First-principles data

We ran r2SCAN on WC-type niobium nitride (+4.5% shear strain between [11-20] and [1-100]) (remark: doubtful) and found that its polarization-averaged intraband plasma energy is 1.613 eV. Measurements on NbN (Fm-3m) find a plasma energy of 9.15 eV (film, Drude-Lorentz fit to a published dielectric function). We ran PBEsol on Sr3AlIn2 (P4/mmm) and found that its polarization-averaged intraband plasma energy is 5.082 eV, its ħω_p,ab is 5.136 eV, its intraband plasma frequency ωp (E ∥ c) is 4.973 eV, its orientation-averaged ρλ product is 14.44 10⁻¹⁶ Ω m², its basal-plane ρλ is 14.25 10⁻¹⁶ Ω m² and its out-of-plane (c-axis) ρλ product is 14.84 10⁻¹⁶ Ω m².